Calculated properties

1. KNdW₂O₈ (C2/m, no. 12): DFT (r2SCAN) modulus of elasticity in shear 43.6 GPa, elastic modulus (E) 114 GPa, negative ratio of transverse to axial strain 0.31, ρ 6.73 g/cc, modulus of hydrostatic compression 98.3 GPa, universal elastic anisotropy index 0.48
2. W₅Be₂Si (I4/mcm, no. 140): DFT (r2SCAN) ρ 15.23 g/cc, E_hull (compound itself excluded from the hull) -16 meV/atom, cohesive energy (E_coh) 6.71 eV atom⁻¹, electronic DOS g(EF) 0.41 per eV per atom
3. Cu₆Pb (R3̄m, no. 166): MACE-MPA-0 (machine-learned potential) elastic stiffness coefficient c11 137.1 GPa, elastic stiffness coefficient c12 76.94 GPa, elastic stiffness coefficient c13 45.65 GPa, elastic stiffness coefficient c33 52.70 GPa, elastic stiffness coefficient c44 14.14 GPa
4. Rb₂AgNbSe₄ (Fddd, no. 70): r²SCAN+rVV10 and r²SCAN Fröhlich polaron coupling constant for holes 3.03, polaron binding energy for holes 43 meV, hole polaron effective mass 2.6 m0, averaged LO-phonon energy ELO 14 meV
5. NiAgAl₃ (R3m, no. 160), (112̄0) surface plane, 8.5 Å thick: HSE12s (remark: doubtful: it includes the strain energy of another functional's geometry) surface energy per unit area 1.13 J/m²
6. a-Se-In-Ge (17 at.% In and 15 at.% Ge, balance Se): r²SCAN+rVV10 (remark: a learned potential made the glass) clamped-ion relative permittivity 7.37, static dielectric constant 12.9
7. cryolite (Na₃AlF₆): DFT (PBE) formation energy from the elements -3.12 eV atom⁻¹ [experiment: formation enthalpy -3312 kJ/mol (298 K, Kubaschewski's thermochemical tables)]
8. Ag₂Al₂TeS₃ (C2, no. 5): DFT (r2SCAN) elastic modulus c11 82.3 GPa, elastic modulus c12 49.6 GPa, elastic modulus c13 46.0 GPa, elastic modulus c22 75.7 GPa, elastic modulus c23 51.8 GPa, elastic modulus c33 90.3 GPa
9. Hf₆PtTe₂ (P6̄2m, no. 189): DFT (r2SCAN) modulus of elasticity in shear 60.7 GPa, elastic modulus (E) 158 GPa, negative ratio of transverse to axial strain 0.31, ρ 13.3 g/cc, modulus of hydrostatic compression 136 GPa, universal elastic anisotropy index 0.06
10. LiZrIrSn (F4̄3m, no. 216): BLYP directional harmonic mean hole mass ⟨1/mh*⟩⁻¹ 0.683 m0, shear modulus (VRH average) 59.52 GPa, VRH Young's modulus 154.4 GPa, elastic stiffness coefficient c11 178.0 GPa, elastic stiffness coefficient c12 101.6 GPa
11. TiMoZn6 (P4/mmm): DFT (r2SCAN) magnitude of the Mo quadrupole coupling constant 1.89 MHz, position of the highest-frequency peak in the molybdenum NQR spectrum 0.567 MHz
12. Ni₂AuIn₂ (P3m1, no. 156), under 4 GPa pressure: MVS electronic density of states near the Fermi level (within about 0.2 eV) 0.499 states/eV per atom